First-principles data

Li3TaSe4 (space group P-43m) by DFT (LDA) → calculated smallest direct gap 2.854 eV
Zn2Hg2SeS3 (space group P1) by DD-r2SCANH → calculated smallest direct gap 1.834 eV
Rb4BeP2 (space group R-3m) by DSH → calculated smallest direct gap 2.437 eV
Bi2OS2 (space group P4/nmm), (001) in-plane biaxial strain of +1% by DSH+SOC → calculated smallest direct gap 0.608 eV; vs measured: Bi2OS2 (P4/nmm): optical gap = 0.99 eV (from a Tauc plot that assumes a direct transition, at an unstated temperature, by diffuse reflectance, on a powder)
InGa3Al4N8 (space group P3m1), at 6 GPa by DFT-PBEsol → calculated smallest direct gap 1.389 eV
W2Mo2S7Se (space group P3m1) by SCAN0 → calculated smallest direct gap 2.643 eV
Cs2Sb2STe2Se (space group P1), on the lattice of Rb2Sb2STe2Se by DFT-PBEsol → calculated smallest direct gap 1.223 eV
RbTlSe (space group R3m), at the lattice parameters of RbTlS by DFT-PBEsol → calculated smallest direct gap 1.498 eV
ordered CaS0.8Se0.2 (space group C2/m) by DFT-r2SCAN → calculated smallest direct gap 3.136 eV
RbInBiH (space group P3m1), at the lattice parameters of CsInBiH by r2SCANh (remark: doubtful) → calculated smallest direct gap 0.519 eV
C5H9NO3S (space group P1), at 3 GPa by optB88-vdW → calculated smallest direct gap 3.914 eV
antifluorite Li2Te (space group Fm-3m), -1% biaxial strain in the (001) plane by r2SCAN+D3(BJ) → calculated smallest direct gap 4.007 eV
GaAl5P5As (space group Cm) by r2SCAN+D3(BJ) → calculated smallest direct gap 2.153 eV
Li3SeH (space group Pm-3m), +1% biaxial strain in the (111) plane by DD-RSH-CAM → calculated smallest direct gap 5.500 eV
Cs2KAlCl6 (space group Fm-3m), on the lattice of Cs2KScCl6 by r2SCAN0 → calculated smallest direct gap 6.998 eV
AlSb (space group F-43m) by TASK → calculated smallest direct gap 2.945 eV; vs measured: smallest direct gap = 2.22 eV (300 K)
CdMg4SSe4 (space group I-4m2) by HISS → calculated smallest direct gap 3.477 eV
AlGeO3 (space group P-31m) by DD-r2SCANH → calculated smallest direct gap 6.436 eV
C6H12N2O8 (space group P-1), at a pressure of 2 GPa by HISS → calculated smallest direct gap 6.578 eV
In3Al2Sb4As (space group Imm2) by DFT-r2SCAN → calculated smallest direct gap 0.568 eV
Rb2Cu2STe (space group Amm2) by PBEsol+D3(BJ) → calculated smallest direct gap 1.453 eV
orthorhombic perovskite BaTiO3 by DFT-HSE06 → calculated smallest direct gap 4.377 eV; vs measured: BaTiO3 (tetragonal, P4mm): smallest direct gap = 3.13 eV (single crystal, 298 K, from k^2 extrapolation, optical absorption edge)
ordered Mg0.5Hg0.5Te (space group Pmn21) by HISS → calculated smallest direct gap 1.578 eV
SrTiP2O8 (space group P-3m1) by DD-RSH-CAM → calculated smallest direct gap 6.047 eV